Calculated properties

DFT (r2SCAN) predicts that hexagonal BaRbP [P6_3/mmc] has a calculated min. direct gap of 1.288 eV.

PBEsol0 gives rhombohedral CdSc2O4 [R3m] (on the lattice of Sc2ZnO4) a calculated min. direct gap of 4.659 eV.

DFT (r2SCAN) predicts that the (100) surface of RbCaCl3 [I4/mcm] (14.7 Å film) has a calculated min. direct gap of 5.602 eV.

HSE06+D3(BJ) gives trigonal ZnTe [P-3m1] a calculated min. direct gap of 1.746 eV. As measured, ZnTe (F-43m) has a band gap of 2.39 eV (2 K).

hybrid DFT (HSE06) gives monoclinic InScF4 [C2/c] a calculated min. direct gap of 3.771 eV.

DFT (LDA) gives monoclinic Bi3SbS3Te3 [Pm] (-2.4% uniaxial strain along [010], other dimensions held) a calculated min. direct gap of 0.480 eV.

rVV10 predicts that orthorhombic CFN [Pmmn] has a calculated min. direct gap of 5.205 eV.

hybrid DFT (HSE06) predicts that a (010) slab of orthorhombic TaGaO4 [Pbcn] (5.8 Å film) has a calculated min. direct gap of 5.455 eV.

hybrid DFT (HSE06) predicts that hexagonal CaO [P6_3/mmc] has a calculated min. direct gap of 5.137 eV. In experiments on CaO (NaCl type, Fm-3m), the smallest direct gap is 6.88 eV (single crystal, 2 K, direct gap at X point).

HSE06+D3(BJ) predicts that orthorhombic CH3Cl3Sn [Pnma] has a calculated min. direct gap of 5.160 eV.

rVV10 predicts that alpha-SnSe [Pnma] (+1.6% uniaxial strain along [100], other dimensions held) has a calculated min. direct gap of 0.800 eV. In the lab, unstrained SnSe (orthorhombic, Pnma) shows a smallest direct gap of 1.2 eV (300 K).

TASK gives an ultrathin sheet of monoclinic Sn2CdI6 [C2/m] (1 layer) a calculated min. direct gap of 3.002 eV.

r2SCAN50 gives HP1-SiS2 a calculated min. direct gap of 7.078 eV.

HSE06+D3(BJ) predicts that an ultrathin sheet of monoclinic PtHf3S8 [P2/m] (1 layer) has a calculated min. direct gap of 2.126 eV and a mh* (harmonic average over directions) of 0.388 mₑ.

B3PW91 predicts that monoclinic PoTeSe4 [P2/m] (+1.8% shear strain between [100] and [010]) has a calculated min. direct gap of 0.992 eV.

BEEF-vdW gives triclinic VYS4 [P-1] (at 2 GPa) a calculated min. direct gap of 1.386 eV.